formula	cell volume V (experimental) [Å³]
TbRhIn5 (tetragonal HoCoGa5-type, P4/mmm, Z = 1, x-ray powder diffraction)	156.6
LiBi (P4/mmm, 2 atoms per cell, room-temperature powder X-ray diffraction)	48.04
MnPtF6 (R-3, hexagonal axes, Z = 3, diffraction)	319.3
LiGa (Fd-3m, 16 atoms per cell)	237.8
K2ZnSi4O10 (P212121, 68 atoms per cell, diffraction)	999.4
MgHg (CsCl type, Pm-3m, Z = 1)	40.96
HoMg (Pm-3m, Z = 1, diffraction)	52.95
TbVO4 (zircon, I41/amd, Z = 4, powder x-ray diffraction)	324.4
K3BP2 (C2/c, Z = 4, diffraction)	700.7
NdMg3 (BiF3 type, Fm-3m, Z = 4, powder, X-ray Rietveld refinement)	399.2
SrIr4In2Ge4 (I-42m, 22 atoms per cell)	414.8
C8H12Cl6N6O2Sn (P-1, Z = 1, 295 K, diffraction)	439.4